Computed values

crystal & symmetry & theory & remark & B/G & compressional wave velocity [km s⁻¹] & transverse elastic wave velocity vt [km s⁻¹] & average elastic wave velocity vm [km s⁻¹] & θD [K] & glass limit of κ_lat [W/(m K)] & measured \\
\hline
alpha-silver metavanadate & - & r2SCAN meta-GGA & - & 4.27 & 3.39 & 1.43 & 1.62 & 198 & 0.59 & - \\
monoclinic Ca3Co2O6 & C2/c, No. 15 & r²SCAN+U & - & 2.10 & 7.20 & 3.89 & 4.34 & 578 & 1.7 & Ca3Co2O6 (R-3c): Debye temperature 415 K (single crystal, calorimetric, relaxation calorimetry) \\
hexagonal BaSr2Au6 & P6/mmm, No. 191 & r2SCAN meta-GGA & metallic, and in good metals electrons carry most of the heat & 3.09 & 2.75 & 1.31 & 1.47 & 147 & 0.34 & - \\
orthorhombic HfGaAl6 & Cmmm, No. 65 & r2SCAN meta-GGA & metallic, and in good metals electrons carry most of the heat & 1.99 & 5.56 & 3.05 & 3.40 & 395 & 0.99 & - \\
monoclinic Sc4RhPt5 & C2/m, No. 12 & r2SCAN meta-GGA & metallic, and in good metals electrons carry most of the heat & 3.24 & 4.34 & 2.03 & 2.28 & 266 & 0.72 & - \\
triclinic RbTaSiS5 & P-1, No. 2 & r²SCAN+rVV10 & - & 1.59 & 3.48 & 2.03 & 2.26 & 232 & 0.50 & - \\
orthorhombic Sc5TiRh6 & Cmmm, No. 65 & r2SCAN meta-GGA & metallic, and in good metals electrons carry most of the heat & 3.15 & 5.42 & 2.56 & 2.88 & 338 & 0.91 & - \\
triclinic InU3O10 & P-1, No. 2 & r²SCAN+U & - & 2.41 & 5.05 & 2.61 & 2.92 & 351 & 0.93 & - \\